{"compound": "LiSrCaMg2ScN4", "space_group": "P21/m", "method": "an estimate of Ce³⁺'s light (r²SCAN+U ΔSCF and a learned potential's force constants, scaled to measurement)", "estimated Ce³⁺ 5d→4f emission energy [eV]": 1.46}